When CuGaO2 (Pna21) is measured, the band gap is 1.47 eV (powder, diffuse reflectance absorption edge). With r²SCAN, we obtain for CuGaO2 [Pna21] a computed energy band gap of 0.2 eV.

With HSE06+BSE, we obtain for C10H8N2 [#14] (at a pressure of 4.5 GPa) an EB of the lowest-lying direct exciton of 0.850 eV, an energy of the lowest optically active exciton of 2.962 eV and an index of refraction at 589 nm (excitons included) of 2.090.

Calculations on TiNbO4 [#109] with r2SCAN+U yield an electric field gradient Vzz at Ti of 3.34 ×10²¹ V/m², an asymmetry parameter η of the Ti EFG tensor of 0.21, a magnitude of e²qQ/h at the Ti site of 19.9 MHz, a max. NQR freq. (Ti) of 4.25 MHz, an electric field gradient Vzz at Nb of -2.92 ×10²¹ V/m² and an asymmetry parameter η of the Nb EFG tensor of 0.94.

Calculations on NbBSe [R-3m] with DFT-LDA yield a density of states within about 0.2 eV of the Fermi energy of 0.247 states/eV per atom.

With r2SCAN+rVV10 with HSE06 band edges, we obtain for C incorporated on the As sublattice (C(As)) in Sr3AlAs3 [#64] (8f lattice site located at 0, 0.21, 0.4) a number of unpaired electrons in the 0 charge state of 1 and a number of unpaired electrons in the -1 charge state of 0.00.

With GGA-PBEsol, we obtain for PrCo4B [#191] a plasma frequency of the majority-spin carriers of 2.7 eV, a majority-spin DOS at EF of 0.18 per eV per atom, an electron-phonon coupling strength in the majority-spin channel of 0.23, a λtr (majority spin) of 0.26, a plasma frequency of the minority-spin carriers of 1.4 eV and a Fermi-level DOS of minority-spin electrons of 1.17 per eV per atom.

With r2SCAN+rVV10, we obtain for CsH2ICl8 [#2] a magnitude of e²qQ/h at the H site of 0.157 MHz, a max. NQR freq. (H) of 0.118 MHz, an electric field gradient Vzz at I of 2.71 ×10²¹ V/m², an asymmetry parameter η of the I EFG tensor of 0.94, a magnitude of e²qQ/h at the I site of 45.1 MHz and a max. NQR freq. (I) of 12.0 MHz.

With HSE06 + spin-orbit coupling, we obtain for electrons in LaGaF6 [Fm-3m] a maximum power factor divided by relaxation time at room temperature of 3.5 ×10¹⁰ W/(m K² s), a maximum power factor divided by relaxation time at 600 K of 9.7 ×10¹⁰ W/(m K² s) and a maximum power factor divided by relaxation time at 900 K of 17 ×10¹⁰ W/(m K² s).

With r²SCAN, we obtain for HfRh2 [#62] a DOS(EF) (with SOC) of 0.55 per eV per atom and an E_coh (SOC) of 6.39 eV atom⁻¹.

Calculations on Rb3AgMn2Br9 [#164] with r2SCAN+U+rVV10 yield a worst-axis ρ0λ of 97.5 ×10⁻¹⁶ Ω m² and a charge-current spin polarization Pj of 100 %.

With r2SCAN with HSE06 band edges, we obtain for N vacancy in LiBeN [P21/c] an ε(0/-1) − Ev of 3.90 eV and an Ec − ε(0/-1) of 0.00 eV.

With r²SCAN, we obtain for Mg2AgAl3 [#194] a mean Bader effective charge QB of Mg of 1.55 e, a mean Bader effective charge QB of Ag of -2.43 e and a mean Bader effective charge QB of Al of -0.22 e.

With r2SCAN+rVV10 shifted to the HSE06 gap, we obtain for K2CeI6 [#148] a computed absorption onset relative to the band gap of 0.26 eV, a photon energy hν at the 10 per micron onset of direct absorption of 2.30 eV, an optical absorption coefficient for vertical transitions at a wavelength of 589 nm of 0.043 per μm and an ideal PCE at 0.5 μm absorber thickness (direct transitions only) of 15.8 %.

Calculations on YNiZnGa2 [I-4m2] with r²SCAN yield an electric field gradient Vzz at Zn of -0.29 ×10²¹ V/m², an asymmetry parameter η of the Zn EFG tensor of 0.00, a magnitude of e²qQ/h at the Zn site of 0.869 MHz, a max. NQR freq. (Zn) of 0.261 MHz, an electric field gradient Vzz at Ga of -3.09 ×10²¹ V/m² and an asymmetry parameter η of the Ga EFG tensor of 0.95.

In the lab, Ba3GeS5 (orthorhombic, Pnma) shows a density of 4.329 g/cm³ (single crystal, calculated from lattice parameters, X-ray). Calculations on Ba3GeS5 [#140] with r2SCAN+rVV10 yield an energy above hull (E_hull) of 18 meV/atom, an E_coh per atom of 4.79 eV atom⁻¹ and a volumetric mass density of 4.40 g/cm^3.

With r2SCAN+rVV10, we obtain for the Mössbauer hyperfine parameters of 121Sb in Rb4Ag2SbAs [#38] a chemical isomer shift of antimony with respect to InSb of 1.16 mm/s, a Sb quadrupole coupling constant of 4.30 mm/s, an electric field gradient Vzz at Sb of -9.80 ×10²¹ V/m² and an asymmetry parameter η of the Sb EFG tensor of 0.44.